[AMSET without the carriers' screening of phonons (r²SCAN's bands fitted to HSE06's, with spin-orbit coupling)] SiBr2Cl (space group C2/m): Fröhlich scattering fraction for electrons in the impurity-free crystal at 600 K = 94 %, AMSET peak σS² along the most favourable axis divided by σS² along the least favourable axis at equal n-type doping and 600 K = 4.4, maximum n-type power factor along the best axis at 600 K (AMSET) = 2.4 μW/(cm K²), electron conductivity σn at 600 K (10¹⁹ electrons/cm³, AMSET) = 6 S/cm, μn from AMSET at 600 K and 10¹⁹ electrons/cm³ = 4 cm²/Vs
[r²SCAN] MgNi3Si2 (space group P63/mmc, no. 194): formation energy per atom = -0.47 eV per atom
[r²SCAN+D3(BJ)] AuGaS2(11-20) (space group R-3m, no. 166), film thickness 5.4 Å (remark: doubtful: the cell's symmetry or starting geometry may have kept it from a lower structure): E_vac − E_VBM = 6.06 eV
[r²SCAN] Y2IrPt3Al4 (space group P-4m2, no. 115): nearest-neighbour Pt–Al distance = 2.45 angstrom, nearest-neighbour Ir–Al distance = 2.47 angstrom, nearest-neighbour Y–Al distance = 3.19 angstrom
[DFT-LDA] HfTi2Ru3Al6 (space group Imm2, no. 44): computed Eg = 0.35 eV
[r²SCAN+rVV10] Fr6SnBr8 (space group R-3, no. 148): EFG Vzz (Fr) = 7.45 ×10²¹ V/m², ηQ(Fr) = 0.44, EFG Vzz (Sn) = 0.98 ×10²¹ V/m², ηQ(Sn) = 0.00
[r²SCAN] TaFe2Ru (space group F-43m, no. 216): Ta 5d partial density of states at the Fermi level per eV per Ta atom = 0.29, Fe 3d partial density of states at the Fermi level per eV per Fe atom = 0.19, Ru 4d partial density of states at the Fermi level per eV per Ru atom = 0.15
[PBE0] HfO2 (space group Pca21), Mg on Hf's site next to Ti on Hf's site (remark: Mg_Hf–Ti_Hf(-4) may not be converged): E_bind (energy released on pairing) for Mg_Hf²⁻ + Ti_Hf²⁻ ⇌ (Mg_Hf–Ti_Hf)⁴⁻ = -0.58 eV
[r²SCAN+rVV10] Rb3K2BaBr6 (space group C2/m): bulk resistivity times mean free path along the axis where the product is largest = 121 ×10⁻¹⁶ Ω m²
[HSEsol] La5Pd5Zn2 (space group C2/m), neutral Pd-on-Zn antisite, 36-atom cell: electronic density of states near the Fermi level (within about 0.4 eV) = 0.521 states/eV per atom
[r²SCAN with HSE06's shift] glassy In0.38Ga0.36Zn0.26O1.37 (remark: a learned potential made the glass): n (λ = 633 nm) = 2.053
[r²SCAN] RbAg3SeS (space group C2/m, no. 12): EFG Vzz (S) = 2.33 ×10²¹ V/m², ηQ(S) = 0.58, S quadrupolar coupling magnitude = 3.91 MHz, highest NQR transition frequency for S = 2.06 MHz
[r²SCAN+rVV10] BiSbO2F2 (space group Pnma, no. 62): formation energy per atom = -1.96 eV per atom
[r²SCAN+rVV10] Ba3CeTiS6 (space group R-3c, no. 167): in-plane (ab) electron effective mass = 3.4 m_e, electron effective mass along the c axis = 2.6 m_e
[r²SCAN] MnPd3O8 (space group R-3m, no. 166): E above hull = 45 meV atom⁻¹, cohesive energy Ec = 3.98 eV per atom, crystallographic density Dx = 5.57 g cm⁻³
[r²SCAN] rock-salt RbF (remark: without LO-TO splitting): highest optical phonon frequency at Γ = 158 cm-1 [experimental value: highest zone-centre phonon 156 cm⁻¹ (far-infrared reflection)]